Simulation summary

At the PBEsol, harmonic level, Sc3MgCo8 in R3m shows a lowest Γ-point optical phonon frequency (PBEsol, negative if imaginary) of 113 1/cm, a PBEsol maximum zone-center phonon frequency without the nonanalytic term of 336 1/cm, a PBEsol-calculated frequency of the lowest-lying cell-doubling phonon (negative for an unstable mode) of 60 1/cm, a largest imaginary phonon frequency from PBEsol (shown as negative, 0 if none) of 0 1/cm, a maximum phonon frequency (PBEsol) of 336 1/cm and a PBEsol mean phonon frequency ⟨ω⟩ of 201 1/cm.
At the DFT-r2SCAN level, Zr3B4 in Immm shows a V/N of 12.1 Å³ per atom.
According to DFT-r2SCAN, TiMnPt2Si2 in Pmn21 has a magnetic moment per atom of 0.55 μB/atom.
According to DFT-r2SCAN, Ta3Pd2(101) surface in I4/mmm (Ta termination above Pd, Ta and Ta) has an electron work function of 3.81 eV.
At the r²SCAN and HSE06 level, Cu2MnTiS4 in I-42m shows a largest longitudinal piezoelectric stress constant of 0.10 C m⁻², an effective d_33 along the optimum direction of 1.7 pC/N, a maximum shear piezoelectric coefficient d of 7.0 pC/N, a hydrostatic piezoelectric strain coefficient (magnitude) of 0.0 pC/N, a longitudinal piezoelectric g constant maximised over direction of 17.9 mV m/N and a maximum thickness-mode electromechanical coupling coefficient k_t² of 0.1 %.
According to DFT-r2SCAN, Zr10Zn3Bi3 in P-62m has an ε_2 at 0.5 eV excluding the intraband (Drude) term of 68, an ε_2 at 0.75 eV excluding the intraband (Drude) term of 43, an ε_2 at 1 eV excluding the intraband (Drude) term of 35, an ε_2 at 1.25 eV excluding the intraband (Drude) term of 25, an ε_2 at 1.5 eV excluding the intraband (Drude) term of 20 and an ε_2 at 2 eV excluding the intraband (Drude) term of 20.
At the r²SCAN+D4 level, C9H11O2N3S in Cc shows a ΔH_f of -0.18 eV/atom.
At the r²SCAN+rVV10 level, SnGeSe3 in P-31m shows an unscreened plasma frequency of 2.41 eV, a root-mean-square Fermi velocity of 3.50 ×10⁵ m/s, a ρλ of 35.4 ×10⁻¹⁶ Ω m², an ω_p,min of 2.37 eV, a ħω_p (max) of 2.47 eV and a resistivity × MFP along the best axis of 31.0 ×10⁻¹⁶ Ω m².
At the r²SCAN+SOC level, Ti3HfCN3 in P4/mmm shows a density of states within about 0.2 eV of the Fermi energy of 0.377 states/eV per atom.
At the DFT-r2SCAN level, CaCoAgGe in P4/nmm shows a spectral extent of optical hyperbolicity of 0.00 eV and a mean imaginary part of the interband dielectric function from 800 to 2500 nm of 27.
According to DFT-r2SCAN, Ba3GdRe2O9 in P63/mmc (at 300 K) has a frequency at 50% cumulative lattice thermal conductivity of 49 1/cm and a frequency at 90% cumulative lattice thermal conductivity of 239 1/cm.
At the HSE06, of the electrons alone, at long wavelengths level, ZnNi9O10 in P-1 shows an optical refractive index of 2.239 and a birefringence Δn of 0.005.
At the DFT-r2SCAN level, WFe2B in Cmcm shows a maximum ρλ over the transport axes of 27.2 ×10⁻¹⁶ Ω m².
According to r²SCAN+U, MgMn4O8 in R-3m has a magnetic ordering (Curie) temperature of 73 K, a mean-field transition temperature T_MF of 149 K, a Weiss temperature θ_W of 17 K, a magnon bandwidth of 47 meV, a spin wave stiffness parameter D_sw of 59 meV Å² and an exchange stiffness constant of 0.63 pJ/m.
According to r²SCAN+rVV10, HgP2 in R3m has an average on-site IFC (Hg) of 17 N/m and an average on-site IFC (P) of 185 N/m.
According to DFT-r2SCAN, SrZn2WN4 in I-42m has an electron effective mass m_n* (density of states) of 0.79 m_e, a conduction band effective density of states N_c at 300 K of 1.8e+19 per cm³, an E_CB2 − E_CB1 of 0.98 eV, a hole effective mass of 1.1 m_e, a DOS effective mass m*_DOS (holes) of 2.3 m_e and an effective density of states for holes at T = 300 K of 8.7e+19 per cm³.
According to r²SCAN+rVV10, antimonselite (antimony triselenide) has an average linear thermal expansion coefficient at 300 K of 15.4 ppm/°C, a linear thermal expansivity α averaged over the range 300–1000 K of 15.5 ppm/°C, a thermodynamic Gruneisen parameter (300 K) of 0.75, a thermal pressure slope α_V·K_T at 300 K of 1.1 MPa/K, a zero-point lattice expansion ΔV/V of 0.22 % of volume and an equilibrium volume at 300 K of 28.19 Å³ per atom. As measured, it has a volume of 27.09 Å³/atom (diffraction).
According to DFT-r2SCAN, CaAgSn2 in Cmcm has a Re(ε) at 633 nm of 2.7 and an ε_2 at 633 nm of 15.
At the r²SCAN+rVV10 level, RbMgI3 (rubidium magnesium iodide) in Pnma (temp. 300 K) shows a phonon thermal conductivity of 0.67 W/(m·K), an isotopically pure κ_ph of 0.67 W/(m·K), a lattice contribution to the thermal conductivity with 100 nm grains of 0.59 W/(m·K), a lattice thermal diffusivity of 0.61 mm²/s, a ρc_v of 1.09 MJ/(m³ K) and a specific-heat-weighted anharmonic phonon linewidth in percent of frequency of 5.3.
According to r²SCAN+U shifted to the HSE06 gap, Fe3OF5 in P21 has a calculated absorption edge offset above E_g of 0.18 eV, a threshold energy for direct absorption of 10 per micrometer of 3.07 eV, a linear absorption coefficient (direct transitions, 589 nm) of 0.96 per μm and a η_max of an ideal 0.5 μm thick solar cell (direct transitions only) of 9.3 %.
According to DFT-HSE06, tetragonal yttrium oxyfluoride(100) surface (YOF termination above YOF, from the bulk band edges) has a surface ionization potential of 6.24 eV.
At the DFT-r2SCAN level, CaMg3Ag in Cmmm shows an elastic modulus c11 of 73.2 GPa, an elastic modulus c12 of 16.0 GPa, an elastic modulus c13 of 38.0 GPa, an elastic modulus c22 of 62.4 GPa, an elastic modulus c23 of 29.8 GPa and an elastic modulus c33 of 58.7 GPa.
According to r²SCAN with HSE06 band edges, vanadium incorporated on the cobalt sublattice in orthorhombic yttrium cobaltite has an unpaired-electron count n_unp at a net charge of +2 of 0.00, an unpaired-electron count n_unp at a net charge of +1 of 3 and an unpaired-electron count n_unp at a net charge of 0 of 4.
According to BEEF-vdW, GaAl3N4 in R3m (-2% biaxial strain in the (0001) plane) has a strain energy E_s of 13.46 meV per atom and a mean in-plane normal stress in the tension-positive convention of -10.02 GPa.